Computed values

r2SCAN run on Ca4SeS3 in P2/c finished: mean Bader charge on calcium atoms = 1.52 e, mean Bader charge on selenium atoms = -1.48 e, mean Bader charge on sulfur atoms = -1.53 e
r2SCAN run on tetragonal Sc₂MgMn in P4/mmm finished: Sc magnetic moment = -0.32 μ_B, Mg magnetic moment = -0.05 μ_B, Mn magnetic moment = 3.95 μ_B
PBEsol, with HSE06's band energies run on GaSi2P in R3m finished: acoustic-phonon contribution to the hole resistivity, to the nearest 5% = 15 %, hole momentum relaxation time = 110 fs, hole mobility parallel to the c axis of a uniaxial crystal = 190 cm2/V·s, μh (best axis, full matrix elements) = 620 cm2/V·s, magnitude of the thermoelectric power α for hole doping of 10¹⁸ cm⁻³ within that model = 390 μV K⁻¹, density of states effective mass m*d of holes from HSE06 bands = 0.59 mₑ
HSE06 run on trigonal BaFeOsO₆ in P312 finished: maximum absolute local magnetic moment on Fe (atomic-sphere integration) = 4.00 μ_B, maximum absolute local magnetic moment on Os (atomic-sphere integration) = 0.43 μ_B
r2SCAN run on monoclinic BaSr₂TeO₆ in P2₁/c finished: electron density-of-states effective mass = 0.50 mₑ, Nc at 300 K = 8.9e+18 per cm³, energy separation between the two lowest conduction bands = 0.05 eV, hole effective mass = 3.9 mₑ, hole DOS effective mass = 4.9 mₑ, effective DOS Nv (T = 300 K) = 2.7e+20 per cm³
r2SCAN run on tetragonal V₄Ru₅Zn in P4/mmm finished: saturation magnetization = 0.13 T, P(EF) = 58 %
r2SCAN run on cubic MgHfRuIr in F-43m finished: shear modulus of elasticity = 88.1 GPa, Young's modulus E = 228 GPa, Poisson ratio = 0.30, density ρ = 13 g/cc, K = 187 GPa, elastic anisotropy (universal index) = 0.00
r2SCAN run on V3Se4 in P63/m finished: DOS(EF) = 0.23 per eV per atom
r2SCAN + SOC run on monoclinic ordered Hg₀.₂Cd₀.₈O in C2/m (remark: The undoped crystal's own electrons and holes change the coefficient by 10 μV/K or more up to 10²¹ per cm³ at 300 K, up to 10²¹ at 600 K and up to 10²¹ at 900 K, and the second set's often at heavier doping and lower temperature too. Those values hang on the overlap, and on giving electrons and holes the same relaxation time. r2SCAN can close a real gap) finished: smallest eigenvalue of the σ/τ tensor at zero doping and 300 K = 18 ×10¹⁸ per Ω m s, smallest eigenvalue of the σ/τ tensor at zero doping and 600 K = 21 ×10¹⁸ per Ω m s, smallest eigenvalue of the σ/τ tensor at zero doping and 900 K = 26 ×10¹⁸ per Ω m s
r2SCAN + SOC run on monoclinic zirconium pyroarsenate in C2/c, free carriers (electrons) finished: max. power factor/τ (T = 300 K) = 12 ×10¹⁰ W/(m K² s), max. power factor/τ (T = 600 K) = 27 ×10¹⁰ W/(m K² s), max. power factor/τ (T = 900 K) = 34 ×10¹⁰ W/(m K² s)
r2SCAN run on orthorhombic Ba₂HfReN₅ in Pnma finished: mean atomic volume = 17 Å3/atom
r2SCAN run on orthorhombic CsPd₂F₅ in Imma finished: average vibrational frequency of the cesium atoms = 60 1/cm, average vibrational frequency of the palladium atoms = 174 1/cm, average vibrational frequency of the fluorine atoms = 279 1/cm
HSE06 with independent particles, at long wavelengths run on tetragonal CuZn₂GaTe₄ in I-42m finished: long-wavelength birefringence in the independent-particle approximation with HSE06 bands = 0.019, HSE06 independent-particle refractive index in the long-wavelength limit = 2.81
PET-OMat-S+D3(BJ) (machine-learned potential) run on monoclinic LiCuGa₂Se₂S₂ in C2, -2.4% isotropic strain within the (010) plane finished: mean atomic volume = 20 Å3/atom
r2SCAN run on trigonal VMo₂NiP₄ in P-3m1 finished: DOS(EF) = 0.34 per eV per atom
r2SCAN run on Hf6TaIn5 in Cmmm finished: average Bader volume per Hf atom = 18.2 Å3, average Bader volume per Ta atom = 22.9 Å3, average Bader volume per In atom = 24.4 Å3
r2SCAN run on trigonal ordered InP₀.₅As₀.₅ in P3m1, +1.2% isotropic strain within the (0001) plane finished: calculated lowest direct band-gap energy E_dir = 0.461 eV
r2SCAN0 run on NbN in Fm-3m finished: mean atomic volume = 10 Å3/atom; vs experiment: volume 10.57 Å³/atom (diffraction)
r2SCAN+U run on monoclinic vanadyl selenite in P2₁/c, 300 K finished: median group velocity vg of the heat carriers in the direction of maximum thermal conductivity = 3.0 km s⁻¹, median lifetime of heat-carrying phonons along the direction of highest thermal conductivity = 7.6 ps
r2SCAN run on orthorhombic SrNiGa₃ in Cmcm finished: mean atomic volume = 19 Å3/atom
PBEsol+SOC run on hexagonal Bi₂Si₃O₉ in P6₃/m, Ag-on-Bi substitution, 1-in-4 replacement finished: total magnetization of the cell = 1.991 μ_B, maximum spin magnetic moment on a single atom = 0.634 μ_B, maximum absolute m_orb over all atomic sites = 0.134 μ_B
r2SCAN run on tetragonal MoPd₆Cu in P4/mmm finished: bulk modulus K = 197 GPa
PBEsol run on monoclinic SrNb₂Se₆ in C2/m finished: lowest optical phonon frequency at Γ (imaginary shown as negative) = 27.27 1/cm
r2SCAN run on (110) orthorhombic Ti₃VN₄ surface in Cmmm, outermost layer half a plane of TiV, subsurface 2 N finished: V magnetic moment (topmost sites, within atomic spheres) = 1.02 μ_B